Simulation summary

With rVV10, we obtain for Pb2SeBr2 (R-3m) an E_form of -0.93 eV per atom. Measurements on MgTe (P63mc) find a formation enthalpy of -209.2 kJ/mol (wurtzite, 298 K). Calculations on wurtzite MgTe with HSEsol yield an E_form of -1.02 eV per atom. With DFT-r2SCAN, we obtain for LaO(O2) (Cmcm) an E_form of -2.30 eV per atom. When CeTi2O6 (C2/m) is measured, the formation enthalpy is -2949 kJ/mol, or -3.396 eV/atom (298 K, oxide melt drop solution calorimetry). Calculations on brannerite CeTi2O6 with r²SCAN+U yield an E_form of -3.47 eV per atom. With r²SCAN+rVV10, we obtain for La2SbTe3 (P-4m2) an E_form of -1.57 eV per atom. With DFT-HSE06, we obtain for TiW3 (P4/mmm) an E_form of 0.01 eV per atom. With DFT-r2SCAN, we obtain for CsCuCdO2 (P2/c) an E_form of -1.10 eV per atom. Calculations on BaHgS2 (Pmc2_1) with r²SCAN+D4 yield an E_form of -1.40 eV per atom. Calculations on Cu2AlBS4 (I-4) with HSEsol yield an E_form of -0.74 eV per atom. Calculations on Bi5Ti2O12 (C2/m) with DFT-r2SCAN yield an E_form of -1.87 eV per atom. Calculations on Ta8Mn7In5 (P-4m2) with DFT-r2SCAN yield an E_form of -0.06 eV per atom. With DFT-HSE06, we obtain for Zr3NiO (Cmcm) an E_form of -1.35 eV per atom. With DFT-r2SCAN, we obtain for Np2PH2Te (P-3m1) an E_form of -1.06 eV per atom. Calculations on AgTa2F12 (P-1) with r²SCAN+rVV10 yield an E_form of -3.08 eV per atom. With DFT-r2SCAN, we obtain for Ga6BAs7 (R3m) an E_form of -0.31 eV per atom. With DFT-r2SCAN, we obtain for Y2Pd4AlGe3 (P-4m2) an E_form of -0.87 eV per atom. With DFT-r2SCAN, we obtain for Ge3CO8 (C2) an E_form of -1.50 eV per atom. Calculations on CaMgAu4 (P6/mmm) with DFT-r2SCAN yield an E_form of -0.55 eV per atom. With HSE06+D3(BJ), we obtain for Hf2VS3Se3 (Cm) (remark: doubtful: it includes the strain energy of another functional's geometry) an E_form of -1.41 eV per atom. Calculations on Sr2CaBi2 (Ibam) with r²SCAN+rVV10 yield an E_form of -1.04 eV per atom. Calculations on LaNb7O19 (P321) with DFT-r2SCAN yield an E_form of -3.01 eV per atom. With DFT-r2SCAN, we obtain for CaCoC (P21/c) an E_form of -0.12 eV per atom. Calculations on Cr2SiO4 (Fddd) with r²SCANh yield an E_form of -2.45 eV per atom. With DFT-r2SCAN, we obtain for CrFeRh14 (P4/mmm) an E_form of -0.06 eV per atom.